Simulation summary

We ran r2SCAN on CuZn2Zr2 (C2/m) and found that its E_hull is 83 meV per atom, its atomization energy per atom is 3.86 eV per atom, its electronic DOS g(EF) is 0.73 per eV per atom, its unrenormalized Sommerfeld coefficient γ0 is 8.65 mJ/(mol K²) and its D_calc is 7.22 g/cm³. When Sr2MoO4 (I4/mmm) is measured, the Sommerfeld coefficient is 11.97 mJ/(mol K²) (below 10 K, by heat-pulse calorimetry, on a polycrystal). When layered perovskite Sr2MoO4 (I4/mmm) is calculated with PBEsol+DMFT, the Sommerfeld coefficient γ is 12.250 mJ/(mol K²). When Mg2NiAu (P4/mmm) is calculated with r2SCAN, the E_hull is 78 meV per atom, the atomization energy per atom is 3.21 eV per atom, the electronic DOS g(EF) is 0.39 per eV per atom, the unrenormalized Sommerfeld coefficient γ0 is 3.64 mJ/(mol K²), the D_calc is 8.08 g/cm³ and the formation enthalpy with spin-orbit coupling is -0.338 eV per atom. When CaInIrSn (Amm2) is calculated with r2SCAN, the E_hull is 0.0 meV per atom, the atomization energy per atom is 4.33 eV per atom, the electronic DOS g(EF) is 0.40 per eV per atom, the unrenormalized Sommerfeld coefficient γ0 is 3.80 mJ/(mol K²), the D_calc is 8.66 g/cm³ and the formation enthalpy with spin-orbit coupling is -0.599 eV per atom. We ran r²SCAN+rVV10 on a-Zn0.76Mg0.24O (remark: a learned potential made the glass) and found that its vibrational contribution to the entropy at 300 K is 2.66 k_B per atom and its zero-point energy is 60.7 meV per atom. When B2 CoHf (Pm-3m) is calculated with r2SCAN, the vibrational entropy at 50 K is 6.0 J/(mol K), the vibrational entropy at 100 K is 23.0 J/(mol K), the vibrational entropy at 200 K is 51.0 J/(mol K), the vibrational entropy at 298 K is 69.6 J/(mol K), the vibrational entropy at 600 K is 103.6 J/(mol K) and the vibrational entropy at 1000 K is 128.8 J/(mol K). When S3SnV (Pnma) is calculated with r²SCAN+rVV10, the E_hull is 92 meV per atom, the atomization energy per atom is 4.33 eV per atom, the electronic DOS g(EF) is 0.40 per eV per atom, the unrenormalized Sommerfeld coefficient γ0 is 4.65 mJ/(mol K²), the D_calc is 4.38 g/cm³ and the formation enthalpy with spin-orbit coupling is -0.800 eV per atom. As measured, NNb (phase not stated) has a Sommerfeld coefficient of 2.6 mJ/(mol K²) (low-temperature specific heat). We ran PBEsol+DMFT on delta′-NNb and found that its Sommerfeld coefficient γ is 1.536 mJ/(mol K²). When Y2RuRh (P4/mmm) is calculated with r2SCAN, the E_hull is 6 meV per atom, the atomization energy per atom is 5.60 eV per atom, the electronic DOS g(EF) is 0.44 per eV per atom, the unrenormalized Sommerfeld coefficient γ0 is 4.12 mJ/(mol K²) and the D_calc is 8.05 g/cm³. When GaHfTiZn (I-4m2) is calculated with PBEsol+DMFT, the Sommerfeld coefficient γ is 9.188 mJ/(mol K²). We ran r2SCAN on Co3Sc2Ti (Cmmm) and found that its E_hull is 7 meV per atom, its atomization energy per atom is 4.83 eV per atom, its electronic DOS g(EF) is 0.34 per eV per atom, its unrenormalized Sommerfeld coefficient γ0 is 4.86 mJ/(mol K²) and its D_calc is 5.92 g/cm³. When Ga3AlSb4 (P-43m) is calculated with r²SCAN+rVV10, the equilibrium volume at 300 K is 28.83 A^3/atom, the density at 300 K is 5.21 g/cm³, the bulk modulus without zero-point or thermal effects is 56 GPa, the B(0 K) is 56 GPa, the B(300 K) is 55 GPa and the isobaric heat capacity at 300 K is 188.8 J/(mol K). We ran r²SCAN+rVV10 on AuI3Rb (C2/m) and found that its isochoric heat capacity CV at T = 50 K is 89.0 J/(mol K), its isochoric heat capacity CV at T = 100 K is 111.5 J/(mol K), its isochoric heat capacity CV at T = 200 K is 121.0 J/(mol K), its isochoric heat capacity CV at T = 298 K is 123.0 J/(mol K), its isochoric heat capacity CV at T = 600 K is 124.5 J/(mol K) and its isochoric heat capacity CV at T = 1000 K is 124.5 J/(mol K). In experiments on Ca2Cu6P5 (I4/mmm), the Sommerfeld coefficient is 5.64 mJ/(mol K²) (from 1.8 to 10 K, from the heat capacity, on a polycrystal). We ran r2SCAN on Ca2Cu6P5 (I4/mmm) and found that its E_hull is 1 meV per atom, its atomization energy per atom is 3.97 eV per atom, its electronic DOS g(EF) is 0.17 per eV per atom, its unrenormalized Sommerfeld coefficient γ0 is 5.2 mJ/(mol K²) and its D_calc is 5.26 g/cm³. We ran PBEsol+DMFT on B2 CoGa (Pm-3m) (at 6 GPa) and found that its Sommerfeld coefficient γ is 3.518 mJ/(mol K²). We ran r²SCAN+U on LaMnO4 (P21/c) and found that its isochoric heat capacity CV at T = 50 K is 23.4 J/(mol K), its isochoric heat capacity CV at T = 100 K is 57.0 J/(mol K), its isochoric heat capacity CV at T = 200 K is 95.4 J/(mol K), its isochoric heat capacity CV at T = 298 K is 114.6 J/(mol K), its isochoric heat capacity CV at T = 600 K is 137.4 J/(mol K) and its isochoric heat capacity CV at T = 1000 K is 145.2 J/(mol K).